DFT results

merenskyite (PdTe2), under biaxial strain of -1.2% in the (0001) plane; DFT-PBEsol (remark: without LO-TO splitting); maximum zone-center phonon frequency (no LO-TO splitting): 188 cm⁻¹
InB3P4 (space group I-42m, No. 121); DFT (LDA) (remark: without LO-TO splitting); maximum zone-center phonon frequency (no LO-TO splitting): 738 cm⁻¹
Li3Al2 (space group R-3m); PET-OMAD-S (machine-learned potential) (remark: without LO-TO splitting); maximum zone-center phonon frequency (no LO-TO splitting): 381 cm⁻¹
roquesite (CuInS2); DFT-PBEsol (remark: without LO-TO splitting); maximum zone-center phonon frequency (no LO-TO splitting): 319 cm⁻¹; vs experiment: highest zone-centre phonon 328 cm⁻¹ (infrared spectroscopy)
rock-salt PbSe (space group Fm-3m); DFT (LDA) (remark: without LO-TO splitting); maximum zone-center phonon frequency (no LO-TO splitting): 56 cm⁻¹; vs experiment: zone-centre TO phonon 44 cm⁻¹ (NaCl type, 77 K)
rock-salt NaF (space group Fm-3m, No. 225); DFT-r2SCAN (remark: without LO-TO splitting); maximum zone-center phonon frequency (no LO-TO splitting): 262 cm⁻¹; vs experiment: highest zone-centre phonon 250.5 cm⁻¹
Si-III, under biaxial strain of +1% in the (001) plane; DFT (LDA) (remark: without LO-TO splitting); maximum zone-center phonon frequency (no LO-TO splitting): 464 cm⁻¹; vs experiment: unstrained Si (diamond cubic, Fd-3m): highest zone-centre phonon 520 cm⁻¹ (single crystal, micro-Raman)
TaTi3Si3Ge (space group Pm, No. 6); PET-OMat-S (machine-learned potential) (remark: without LO-TO splitting); maximum zone-center phonon frequency (no LO-TO splitting): 445 cm⁻¹
NiAs-type PtSn (space group P6_3/mmc, No. 194), at a pressure of 6 GPa; DFT-PBEsol (remark: without LO-TO splitting); maximum zone-center phonon frequency (no LO-TO splitting): 205 cm⁻¹
AgCuSn2 (space group P-3m1); DFT-r2SCAN (remark: without LO-TO splitting); maximum zone-center phonon frequency (no LO-TO splitting): 191 cm⁻¹
rock-salt HfN (space group Fm-3m, No. 225); DFT-PBEsol (remark: without LO-TO splitting); maximum zone-center phonon frequency (no LO-TO splitting): 503 cm⁻¹
ZnTeO4 (space group P2/c, No. 13); MACE-MPA-0 (machine-learned potential) (remark: without LO-TO splitting); maximum zone-center phonon frequency (no LO-TO splitting): 693 cm⁻¹
cubic SrF2, ε_biax = -2.4% in the (001) plane, all other strains zero; DFT-PBEsol (remark: without LO-TO splitting); maximum zone-center phonon frequency (no LO-TO splitting): 314 cm⁻¹; vs experiment: unstrained SrF2 (fluorite, Fm-3m): highest zone-centre phonon 383 cm⁻¹ (300 K)
AgAuS (space group C2/m, No. 12); DFT-r2SCAN (remark: without LO-TO splitting); maximum zone-center phonon frequency (no LO-TO splitting): 376 cm⁻¹
ordered Ga0.75Al0.25P (space group P-43m, No. 215); DFT-PBEsol (remark: without LO-TO splitting); maximum zone-center phonon frequency (no LO-TO splitting): 430 cm⁻¹
RbK2TbCl6 (space group R3, No. 146); DFT-r2SCAN (remark: without LO-TO splitting); maximum zone-center phonon frequency (no LO-TO splitting): 269 cm⁻¹
PbF2 (space group Fm-3m); DFT-PBE (remark: without LO-TO splitting); maximum zone-center phonon frequency (no LO-TO splitting): 240 cm⁻¹; vs experiment: highest zone-centre phonon 257 cm⁻¹ (300 K, Raman scattering)
HfWN2 (space group P-6m2); DFT-PBEsol (remark: without LO-TO splitting); maximum zone-center phonon frequency (no LO-TO splitting): 591 cm⁻¹
ferroelectric LiNbO3 (space group R3c); DFT-PBEsol (remark: without LO-TO splitting); maximum zone-center phonon frequency (no LO-TO splitting): 877 cm⁻¹; vs experiment: LiNbO3 (R-3): highest zone-centre phonon 738 cm⁻¹ (powder, Raman scattering)
Cs2AgYBr6 (space group Fm-3m); DFT-PBEsol (remark: without LO-TO splitting); maximum zone-center phonon frequency (no LO-TO splitting): 195 cm⁻¹
CaSnN2 (space group R-3m, No. 166); PET-MAD-S 1.6 (machine-learned potential) (remark: without LO-TO splitting); maximum zone-center phonon frequency (no LO-TO splitting): 822 cm⁻¹
TiTaNbC3 (space group I4mm); DFT-PBEsol (remark: without LO-TO splitting); maximum zone-center phonon frequency (no LO-TO splitting): 697 cm⁻¹
ordered PbS0.5Se0.5 (space group P3m1, No. 156); DFT-PBEsol (remark: without LO-TO splitting); maximum zone-center phonon frequency (no LO-TO splitting): 193 cm⁻¹
half-Heusler YNiSb, under biaxial strain of +2.4% in the (001) plane; DFT-PBEsol (remark: without LO-TO splitting); maximum zone-center phonon frequency (no LO-TO splitting): 203 cm⁻¹